r2SCAN meta-GGA run on LiPd6As (I4/mmm) finished: bulk modulus B_0 = 159 GPa
r2SCAN+D3 run on sylvanite AgAuTe4 finished: bulk modulus B_0 = 35 GPa [experimental value: bulk modulus 41.1 GPa (low-pressure monoclinic P2/c, single crystal, 300 K, high-pressure XRD)]
DFT (PBEsol) run on orthorhombic GaAl2BAs4 (Pmm2) finished: bulk modulus B_0 = 81 GPa
r2SCAN+rVV10 run on trigonal LiMgAlF6 (P321) finished: bulk modulus B_0 = 90 GPa
r2SCAN meta-GGA run on tetragonal Nb5Pd4Au (P4/mmm) finished: bulk modulus B_0 = 202 GPa
r2SCAN meta-GGA run on tetragonal MgNb2Rh3 (P4/mmm) finished: bulk modulus B_0 = 174 GPa
DFT (PBEsol) run on orthorhombic MoZrTa2Si2 (Fmm2) finished: bulk modulus B_0 = 205 GPa
r2SCAN meta-GGA run on tetragonal La2Ir4AlSi3 (P-4m2) finished: bulk modulus B_0 = 170 GPa
r2SCAN meta-GGA run on monoclinic Pt4GaAlGe2 (Pm) finished: bulk modulus B_0 = 162 GPa
HSE06 hybrid DFT run on CrHfWN3 (P3m1) finished: bulk modulus B_0 = 302 GPa
r2SCAN+U run on cubic Cs2NiF6 (Fm-3m) finished: bulk modulus B_0 = 20 GPa
r2SCAN meta-GGA run on orthorhombic Cr2MnGeN (Pmm2) finished: bulk modulus B_0 = 110 GPa